First-principles data

With PBEsol+DMFT, we obtain for In1 Ir1 Mg1 Ni1 (F-43m, #216) a Sommerfeld coefficient γ of 6.184 mJ/(mol K²).
With PBEsol+DMFT, we obtain for Ir2Ni (P-3m1) a Sommerfeld coefficient γ of 10.452 mJ/(mol K²).
Calculations on B1 Ca1 Ru2 Zn2 (P4/mmm, #123) with PBEsol+DMFT yield a Sommerfeld coefficient γ of 14.388 mJ/(mol K²).
With PBEsol+DMFT, we obtain for In1 Rh1 (P63/mmc, #194) a Sommerfeld coefficient γ of 2.218 mJ/(mol K²).
Calculations on Ge1 Pt1 Si3 V3 (P4mm, #99) with PBEsol+DMFT yield a Sommerfeld coefficient γ of 18.792 mJ/(mol K²).
With PBEsol+DMFT, we obtain for WFe2Al (P4/mmm) a Sommerfeld coefficient γ of 14.972 mJ/(mol K²).
With PBEsol+DMFT, we obtain for Au3VO4 (I-42m) a Sommerfeld coefficient γ of 4.416 mJ/(mol K²).
With PBEsol+DMFT, we obtain for Cr5 Rh1 (P4/mmm, #123) a Sommerfeld coefficient γ of 25.380 mJ/(mol K²).
With PBEsol+DMFT, we obtain for C1 Nb1 Ta1 (P21/m, #11) a Sommerfeld coefficient γ of 1.809 mJ/(mol K²).
Calculations on Ni1 Zr3 (P4/mmm, #123) with PBEsol+DMFT yield a Sommerfeld coefficient γ of 7.700 mJ/(mol K²).
Calculations on Rh1 Ti7 (Immm, #71) with PBEsol+DMFT yield a Sommerfeld coefficient γ of 34.368 mJ/(mol K²).
With PBEsol+DMFT, we obtain for V2H (C222) a Sommerfeld coefficient γ of 6.525 mJ/(mol K²). Experimentally, VH0.5 (alloy) has a Sommerfeld coefficient of 4.54 mJ/(mol K²).
Calculations on Fe2 Ru2 V3 (R-3m, #166) with PBEsol+DMFT yield a Sommerfeld coefficient γ of 52.241 mJ/(mol K²).
Calculations on tetragonal dichromium boride (Cr2B) with PBEsol+DMFT yield a Sommerfeld coefficient γ of 8.241 mJ/(mol K²). When Cr2B (Fddd) is measured, the Sommerfeld coefficient is 11.1 mJ/(mol K²) (from 2 to 10 K, from the heat capacity, on a polycrystal).
With PBEsol+DMFT, we obtain for Ni3 Ta1 (Pmmn, #59) (+1% uniaxial strain along [100]) a Sommerfeld coefficient γ of 6.668 mJ/(mol K²).
Calculations on Mo2 Nb1 (P-3m1, #164) with PBEsol+DMFT yield a Sommerfeld coefficient γ of 4.365 mJ/(mol K²).
With PBEsol+DMFT, we obtain for Hf2 S6 V1 (P-31m, #162) a Sommerfeld coefficient γ of 42.228 mJ/(mol K²).
With PBEsol+DMFT, we obtain for Ag1 Mg6 Ni2 (P-3m1, #164) a Sommerfeld coefficient γ of 10.935 mJ/(mol K²).
Calculations on vanadium(IV) oxide (VO2) (Pa-3, #205) with PBEsol+DMFT yield a Sommerfeld coefficient γ of 113.82 mJ/(mol K²).
Calculations on Co1 Cu1 Ru1 Ti1 (F-43m, #216) with PBEsol+DMFT yield a Sommerfeld coefficient γ of 29.168 mJ/(mol K²).
Calculations on an In3 La3 Ni1 Pt2(10-10) slab (P-62m, #189) (6.6 Å film) with PBEsol+DMFT yield a Sommerfeld coefficient γ of 15.417 mJ/(mol K²).
Calculations on V2W (I4/mmm) (on the lattice of Ta2W) with PBEsol+DMFT yield a Sommerfeld coefficient γ of 14.586 mJ/(mol K²).
Calculations on CrMnP2 (Pmn21) with PBEsol+DMFT yield a Sommerfeld coefficient γ of 24.148 mJ/(mol K²).
Calculations on TiAu2 (P4/nmm) with PBEsol+DMFT yield a Sommerfeld coefficient γ of 4.158 mJ/(mol K²).
With PBEsol+DMFT, we obtain for Hf3 Ir2 Nb3 Ru4 (P4/mmm, #123) a Sommerfeld coefficient γ of 38.23 mJ/(mol K²).
Calculations on Co1 Ga1 S8 W4 (F-43m, #216) (on the lattice of Cr4CoGaS8) with PBEsol+DMFT yield a Sommerfeld coefficient γ of 33.28 mJ/(mol K²).
With PBEsol+DMFT, we obtain for Fe1 Nb1 Ta4 (C2/m, #12) a Sommerfeld coefficient γ of 13.086 mJ/(mol K²).
With PBEsol+DMFT, we obtain for Al1 Co2 Sc1 (Fm-3m, #225) a Sommerfeld coefficient γ of 1.232 mJ/(mol K²).
With PBEsol+DMFT, we obtain for Al1 Li1 Mo1 Os1 (F-43m, #216) a Sommerfeld coefficient γ of 0.880 mJ/(mol K²).
Calculations on Au3 Co2 Hf3 (P-62m, #189) with PBEsol+DMFT yield a Sommerfeld coefficient γ of 13.424 mJ/(mol K²).
With PBEsol+DMFT, we obtain for In1 Ni2 Zn1 (P4/mmm, #123) a Sommerfeld coefficient γ of 7.812 mJ/(mol K²).
Calculations on FeSi (P6/mmm) with PBEsol+DMFT yield a Sommerfeld coefficient γ of 32.14 mJ/(mol K²). When FeSi (cubic, P213) is measured, the Sommerfeld coefficient is 5.1 mJ/(mol K²) (linear term below 0.1 K, from defect-induced carriers).